Simulation summary

Task: estimate the a learned potential, harmonic, on a structure that the potential relaxed and DFT didn't result for ZrOsSn (P-62m) (element: Sn).
Answer: ω_upper/ω_lower of the lowest phonon gap (MLIP, 1 if none) 1, zero-point vibrational energy (ZPVE) from a machine-learning interatomic potential 27.9 meV/atom, MLIP vibrational entropy S_vib at 298 K 105.3 J/(mol K), centroid of the Sn partial VDOS from a machine-learned force field (MLFF) 159 cm⁻¹ and 1D u_rms (Sn, 298 K, ML potential) 0.063 Å

Task: estimate the a learned potential, harmonic, on a structure that the potential relaxed and DFT didn't result for Li3Co5O8 (R-3m).
Answer: ω_upper/ω_lower of the lowest phonon gap (MLIP, 1 if none) 1, zero-point vibrational energy (ZPVE) from a machine-learning interatomic potential 72.4 meV/atom and MLIP vibrational entropy S_vib at 298 K 242 J/(mol K)

Task: estimate the PET-MAD, harmonic (on a structure that the potential relaxed and DFT didn't) result for YBiCl6 (P-3).
Answer: ω_upper/ω_lower of the lowest phonon gap (MLIP, 1 if none) 1, zero-point vibrational energy (ZPVE) from a machine-learning interatomic potential 29.0 meV/atom, MLIP vibrational entropy S_vib at 298 K 294.4 J/(mol K) and harmonic heat capacity at 298 K by a learned potential 188.8 J/(mol K)

Task: estimate the PET-OMAD, harmonic (on a structure that the potential relaxed and DFT didn't) result for CsInGeTe4 (P2) (element: In).
Answer: ω_upper/ω_lower of the lowest phonon gap (MLIP, 1 if none) 1.27, zero-point vibrational energy (ZPVE) from a machine-learning interatomic potential 18.3 meV/atom, MLIP vibrational entropy S_vib at 298 K 350.7 J/(mol K), harmonic heat capacity at 298 K by a learned potential 170.1 J/(mol K), centroid of the In partial VDOS from a machine-learned force field (MLFF) 110 cm⁻¹ and 1D u_rms (In, 298 K, ML potential) 0.172 Å

Q: What does a learned potential, harmonic, on a structure that the potential relaxed and DFT didn't give for CsCdBr3 (Pnma)?
A: The ω_upper/ω_lower of the lowest phonon gap (MLIP, 1 if none) is 1.06, the zero-point vibrational energy (ZPVE) from a machine-learning interatomic potential is 16.5 meV/atom and the MLIP vibrational entropy S_vib at 298 K is 246.5 J/(mol K).

Task: estimate the PET-MAD, harmonic (on a structure that the potential relaxed and DFT didn't) result for Na3Cu7S7 (R3m).
Answer: ω_upper/ω_lower of the lowest phonon gap (MLIP, 1 if none) 1.11, zero-point vibrational energy (ZPVE) from a machine-learning interatomic potential 34.2 meV/atom, MLIP vibrational entropy S_vib at 298 K 547 J/(mol K) and harmonic heat capacity at 298 K by a learned potential 393 J/(mol K)

Q: What does PET-MAD, harmonic (on a structure that the potential relaxed and DFT didn't) give for NaCaSb (F-43m)?
A: The ω_upper/ω_lower of the lowest phonon gap (MLIP, 1 if none) is 1, the zero-point vibrational energy (ZPVE) from a machine-learning interatomic potential is 25.2 meV/atom, the MLIP vibrational entropy S_vib at 298 K is 114.0 J/(mol K) and the harmonic heat capacity at 298 K by a learned potential is 72.0 J/(mol K).

Task: estimate the a learned potential, harmonic, on a structure that the potential relaxed and DFT didn't result for CaSiB5 (P4mm).
Answer: ω_upper/ω_lower of the lowest phonon gap (MLIP, 1 if none) 1.09, zero-point vibrational energy (ZPVE) from a machine-learning interatomic potential 98.1 meV/atom and MLIP vibrational entropy S_vib at 298 K 95.9 J/(mol K)

Task: estimate the a learned potential, harmonic, on a structure that the potential relaxed and DFT didn't result for LaLuIClO6 (P21/m) (element: I).
Answer: ω_upper/ω_lower of the lowest phonon gap (MLIP, 1 if none) 1.04, zero-point vibrational energy (ZPVE) from a machine-learning interatomic potential 65.0 meV/atom, MLIP vibrational entropy S_vib at 298 K 220 J/(mol K) and centroid of the I partial VDOS from a machine-learned force field (MLFF) 294 cm⁻¹

Task: estimate the PET-MAD, harmonic (on a structure that the potential relaxed and DFT didn't) result for IrSCl (Pmmn).
Answer: ω_upper/ω_lower of the lowest phonon gap (MLIP, 1 if none) 1.3, zero-point vibrational energy (ZPVE) from a machine-learning interatomic potential 42.3 meV/atom, MLIP vibrational entropy S_vib at 298 K 84.9 J/(mol K) and harmonic heat capacity at 298 K by a learned potential 66.6 J/(mol K)

Q: What does a learned potential, harmonic, on a structure that the potential relaxed and DFT didn't give for CsF (P63/mmc)?
A: The ω_upper/ω_lower of the lowest phonon gap (MLIP, 1 if none) is 1.08, the zero-point vibrational energy (ZPVE) from a machine-learning interatomic potential is 20.5 meV/atom and the MLIP vibrational entropy S_vib at 298 K is 90.0 J/(mol K).
Measurements on CsF (Fm-3m) find a standard entropy of 92.8 J/(mol K) (298.15 K, evaluated compilation).

Task: estimate the a learned potential, harmonic, on a structure that the potential relaxed and DFT didn't result for SrTlSn (P63mc).
Answer: ω_upper/ω_lower of the lowest phonon gap (MLIP, 1 if none) 1.16, zero-point vibrational energy (ZPVE) from a machine-learning interatomic potential 16.3 meV/atom and MLIP vibrational entropy S_vib at 298 K 150.6 J/(mol K)

Task: estimate the PET-OMat, harmonic (on a structure that the potential relaxed and DFT didn't) result for Li7U2N6 (Cmmm).
Answer: ω_upper/ω_lower of the lowest phonon gap (MLIP, 1 if none) 1, zero-point vibrational energy (ZPVE) from a machine-learning interatomic potential 61.7 meV/atom, MLIP vibrational entropy S_vib at 298 K 286 J/(mol K) and harmonic heat capacity at 298 K by a learned potential 298 J/(mol K)

Task: estimate the a learned potential, harmonic, on a structure that the potential relaxed and DFT didn't result for NaLiZrF6 (P-31m) (element: Li).
Answer: ω_upper/ω_lower of the lowest phonon gap (MLIP, 1 if none) 1.02, zero-point vibrational energy (ZPVE) from a machine-learning interatomic potential 51.8 meV/atom, MLIP vibrational entropy S_vib at 298 K 213.3 J/(mol K), centroid of the Li partial VDOS from a machine-learned force field (MLFF) 308 cm⁻¹ and 1D u_rms (Li, 298 K, ML potential) 0.135 Å

Task: estimate the a learned potential, harmonic, on a structure that the potential relaxed and DFT didn't result for CoNiIrBe3 (Cmcm) (element: Ni).
Answer: ω_upper/ω_lower of the lowest phonon gap (MLIP, 1 if none) 1.55, zero-point vibrational energy (ZPVE) from a machine-learning interatomic potential 61.7 meV/atom, MLIP vibrational entropy S_vib at 298 K 120.0 J/(mol K), centroid of the Ni partial VDOS from a machine-learned force field (MLFF) 222 cm⁻¹ and 1D u_rms (Ni, 298 K, ML potential) 0.060 Å

Task: estimate the a learned potential, harmonic, on a structure that the potential relaxed and DFT didn't result for NaYPt2As2 (P63/mmc).
Answer: ω_upper/ω_lower of the lowest phonon gap (MLIP, 1 if none) 1.12, zero-point vibrational energy (ZPVE) from a machine-learning interatomic potential 24.4 meV/atom and MLIP vibrational entropy S_vib at 298 K 244.8 J/(mol K)